Simulation summary

We ran r²SCAN+D4 on BiAsO₂S (P2₁/c, No. 14) and found that its total magnetic moment per atom is 0.00 μB per atom. When C6H5O4N3 (P21/c) is calculated with r²SCAN+rVV10, the total magnetic moment per atom is 0.00 μB per atom. We ran r²SCAN+rVV10 on Zr₂Te₅ (P6₃/mmc, No. 194) and found that its total magnetic moment per atom is 0.00 μB per atom. We ran r²SCAN+U on NaAgPuBr₅ (C2/c, No. 15) and found that its total magnetic moment per atom is 0.62 μB per atom. We ran r2SCAN on bcc Ta and found that its total magnetic moment per atom is 0.00 μB per atom. When PtHf₂S₅ (P1̄, No. 2) is calculated with r²SCAN+rVV10, the total magnetic moment per atom is 0.00 μB per atom. When CeSi (Pnma) (+1.6% uniaxial strain along [010]) is calculated with rMS-RPBEl, the total magnetic moment per atom is 0.50 μB per atom. As measured, unstrained CeSi (orthorhombic FeB-type, Pnma) has a saturation moment per atom of 0.875 μB (single crystal). When Fe₆CoAu₂ (Immm, No. 71) is calculated with r2SCAN, the total magnetic moment per atom is 2.16 μB per atom. We ran r²SCAN+U on ZnNiPdO₄ (Imma, No. 74) and found that its total magnetic moment per atom is 0.00 μB per atom. We ran r2SCAN on Sc₂NiSi₃ (Pmmn, No. 59) and found that its total magnetic moment per atom is 0.00 μB per atom. When wolframite NiWO₄ (biaxial ε∥ = -0.75%, (010) plane) is calculated with optB88-vdW (remark: not the ground state), the total magnetic moment per atom is 0.33 μB per atom. We ran WC on Pd₆FeCoAg₄ (I4/mmm, No. 139) (remark: not the ground state) and found that its total magnetic moment per atom is 0.51 μB per atom. We ran r2SCAN on SrRh4As3 (P4/mmm) and found that its total magnetic moment per atom is 0.00 μB per atom. We ran r2SCAN on Mn₂FeCo (F4̄3m, No. 216) (remark: the magnetic order is undecided) and found that its total magnetic moment per atom is 1.08 μB per atom. We ran r2SCAN on TiNiAl (Amm2, No. 38) and found that its total magnetic moment per atom is 0.30 μB per atom. When MgAgAs-type YbPdSb is calculated with r2SCAN, the total magnetic moment per atom is 0.16 μB per atom.